DFT results

formula & symmetry & case & measured & theory & remark & mean atomic volume [Å³/atom] \\
\hline
Hf$_2$TiIr$_5$B$_2$ & P4/mbm, #127 & - & - & PBE & - & 14.1 \\
RbLiO & P4/nmm, #129 & - & RbLiO (Pnma): volume = 17.11 Å³/atom (diffraction) & PBEsol & doubtful & 16.2 \\
YAlSi & Cmcm, #63 & - & volume = 19.57 Å³/atom (diffraction) & optB86b-vdW & - & 19.5 \\
wurtzite ZnS & P6$_3$mc, #186 & -1% uniaxial deformation along [0001] & unstrained ZnS (P63mc): volume = 19.81 Å³/atom (diffraction) & PBE & - & 20.0 \\